Computed values

Within r²SCAN, of the electrons alone, at long wavelengths, LaThTaO6 (P-62c, hexagonal) is found to have an optical index n of 2.076 and a birefringence magnitude of 0.017.
In experiments on HfFe6Ge6 (P6/mmm), the volume is 13.47 Å³/atom (diffraction). Within r²SCAN, HfFe6Ge6 (P6/mmm, hexagonal) is found to have a mean atomic volume of 13.8 Å3/atom.